Calculated properties

| crystal | space group | system | functional | remark | result | experiment |
|---|---|---|---|---|---|---|
| InZn2Y3 | P4/mmm, #123 | - | r2SCAN meta-GGA | metallic, and in good metals electrons carry most of the heat | bulk over shear modulus 1.78; longitudinal sound speed 4.36 km/s; transverse sound speed 2.47 km/s; mean sound speed 2.75 km/s; Debye temperature 284 K; minimum lattice thermal conductivity 0.62 W/(m K) | - |
| Pt2Ag7Au2 | C2/m | - | r2SCAN meta-GGA | - | permittivity at 633 nm (ε1) -8.6; permittivity at 633 nm (ε2) 15 | - |
| La3Rh4Ga2Si2 | Immm | - | r2SCAN meta-GGA | - | elastic constant (C11) 153 GPa; elastic constant (C12) 99.1 GPa; elastic constant (C13) 75.6 GPa; elastic constant (C22) 163 GPa; elastic constant (C23) 97.8 GPa; elastic constant (C33) 161 GPa | - |
| VRhIr2 | Ama2 | - | r2SCAN meta-GGA | - | shear modulus 180 GPa; Young's modulus 456 GPa; Poisson ratio 0.27; density 16.4 g/cm³; hydrostatic bulk modulus 326 GPa; universal anisotropy index 0.15 | - |
| Tl2O (thallium(I) oxide) | P-3m1, #164 | - | r2SCAN meta-GGA | - | energy of formation -0.66 eV per atom | Tl2O (R-3m): formation enthalpy = -179 kJ/mol |
| Zn2NiSc | F-43m, #216 | - | r2SCAN meta-GGA | - | states at the Fermi level 0.58 per eV per atom | - |
| Al3Au5AgZr3 | Imm2, #44 | - | HSE06 hybrid DFT | - | density of states within about 0.4 eV of the Fermi level 0.272 states/eV per atom | - |
| non-crystalline B5Co5Fe85P5 | - | - | r2SCAN meta-GGA | a learned potential made the glass; some cells are partly ordered | harmonic heat capacity (100 K) 0.244 J/(g K); harmonic heat capacity (150 K) 0.334 J/(g K); harmonic heat capacity (200 K) 0.382 J/(g K); harmonic heat capacity (250 K) 0.410 J/(g K); harmonic heat capacity (300 K) 0.427 J/(g K); harmonic heat capacity (400 K) 0.445 J/(g K) | - |
| C16H22N10O10 | P-1, #2 | - | r2SCAN+rVV10 | - | elastic constant (C44) 12.8 GPa; elastic constant (C55) 4.9 GPa; elastic constant (C66) 2.3 GPa; elastic constant (C14) -0.4 GPa; elastic constant (C15) -1.4 GPa; elastic constant (C16) -0.8 GPa | - |
| CsMnCl3 (cesium manganese chloride) | Pm-3m, #221 | under biaxial strain of -1.5% in the (001) plane | HLE17 | - | net moment 0.00 μB per atom | - |
| CdKPO4 | Cmcm, #63 | - | r2SCAN meta-GGA | - | mean electron mass 0.43 electron masses | - |
| MgZrZn2 | Fm-3m | (110) surface, 20.7 Å film | AM05 | doubtful: it includes the strain energy of another functional's geometry | surface energy 1.56 J/m² | - |
| CrGaIn2Cl6 | R-3, #148 | - | r2SCAN+U+rVV10 | - | electron density of states mass 5.3 m_e; effective density of conduction states at 300 K 3.1e+20 per cm³; distance to the next conduction band of its spin 0.02 eV; hole mass 2.0 m_e; hole density of states mass 2.2 m_e; effective density of valence states at 300 K 8.3e+19 per cm³ | - |
| YAuGeS3 | Pnma | at 300 K | r2SCAN meta-GGA | - | lattice thermal conductivity 0.65 W/(m K); isotopically pure lattice thermal conductivity 0.66 W/(m K); lattice thermal conductivity in 100 nm grains 0.61 W/(m K); lattice thermal diffusivity 0.38 mm²/s; isochoric heat capacity 1.71 MJ/(m³ K); heat capacity weighted anharmonic linewidth percent of frequency 7.1 | - |
| half-Heusler MgNiSb | F-43m | Cd substituting for Mg, 6.25% Cd | HISS | - | density of states within about 0.4 eV of the Fermi level 0.354 states/eV per atom | - |
| YScO3/Sr0.5Pb0.5Sn0.25Ti0.75O3 on a (001) SrTiO3 substrate | - | - | a dielectric-dependent hybrid+SOC | - | hole barrier from the first layer into the second -0.971 eV; theoretical first layer's gap 6.835 eV; theoretical second layer's gap 2.719 eV | - |
| SnPt6Mg5 | Cmmm, #65 | - | r2SCAN meta-GGA | - | permittivity at 633 nm (ε1) -5.8; permittivity at 633 nm (ε2) 14 | - |
| Sr2Ba2P2O | I4/mmm, #139 | under biaxial strain of -1% in the (001) plane | r2SCAN meta-GGA | - | lowest optical phonon at the zone centre (negative if imaginary) 58.37 cm⁻¹ | - |
| AgBiNiF6 | P-31c | - | r2SCAN+U | - | field gradient Vzz (Ni) 0.38 ×10²¹ V/m²; field gradient's asymmetry (Ni) 0.00; quadrupole coupling size (Ni) 1.50 MHz; highest NQR line (Ni) 0.750 MHz; field gradient Vzz (F) -6.43 ×10²¹ V/m²; field gradient's asymmetry (F) 0.41 | - |
| Y2SeO5 | Aem2 | - | SevenNet-l3i5+D3(BJ) (machine-learned potential) | - | lowest optical phonon at the zone centre (negative if imaginary) -91.93 cm⁻¹ | - |
| Au6Pd2Mn | C2/m, #12 | - | r2SCAN meta-GGA | - | elastic constant (C11) 184 GPa; elastic constant (C12) 143 GPa; elastic constant (C13) 129 GPa; elastic constant (C22) 187 GPa; elastic constant (C23) 140 GPa; elastic constant (C33) 192 GPa | - |
| Zn3HgCdTe5 | R3m, #160 | (11-20) surface plane, thickness t = 4.4 Å | BEEF-vdW | - | surface ionization energy 5.55 eV | - |
| Ba2In2O5 (barium indate) | P2_1/c, #14 | constrained to the Ba2Bi2O5 lattice | HSE06 hybrid DFT | - | lowest optical phonon at the zone centre (negative if imaginary) -82.02 cm⁻¹ | - |
| IrNiMo | Imm2, #44 | - | r2SCAN meta-GGA | - | colour CIELAB (L*) 83; colour CIELAB (a*) 1; colour CIELAB (b*) 0.00; colour CIELAB (C*) 1 | - |
| Ga3Pd2Ce | P6/mmm, #191 | - | r2SCAN meta-GGA | - | largest spin moment within a sphere 0.90 μB | - |
| LiBa2AgP2 | P-6m2 | - | r2SCAN+rVV10 | - | mean electron mass 0.50 electron masses | - |
| NbTaS4 | P-6m2, #187 | - | r2SCAN+rVV10 | - | interband ε2 (3 eV) 7.4; interband ε2 (5 eV) 10 | - |
| NiLa2SiI2 | P3m1, #156 | - | r2SCAN+rVV10 shifted to the HSE06 gap | - | theoretical onset above band gap 0.31 eV; onset of direct absorption at 10 per μm 1.09 eV; direct absorption at 589 nm 31 per μm; efficiency of an ideal solar cell 0.5 μm thick by direct absorption 12.0 % | - |
| AgCrP2O8 | P-1, #2 | - | r2SCAN+U | - | rms displacement along one axis at 0 K (Ag) 0.043 Å; rms displacement along one axis at 0 K (Cr) 0.037 Å; rms displacement along one axis at 0 K (P) 0.040 Å; rms displacement along one axis at 0 K (O) 0.057 Å | - |
| GeAsSe | C2/m, #12 | substitutional iodine on the selenium site (I_Se) | r2SCAN+rVV10 with HSE06 band edges | further charges may be stable | transition level above valence band (+1/0) 0.68 eV; transition level below conduction band (+1/0) 0.41 eV | - |
| Ba2CaWO6 | R-3 | - | r2SCAN meta-GGA | - | energy above hull 0.0 meV/atom; cohesive energy 6.19 eV/atom; density 6.66 g/cm³; formation energy with spin-orbit coupling -3.068 eV/atom | - |
| NiFeSbAs | P2_1/m, #11 | - | r2SCAN meta-GGA | - | energy of formation -0.12 eV per atom | - |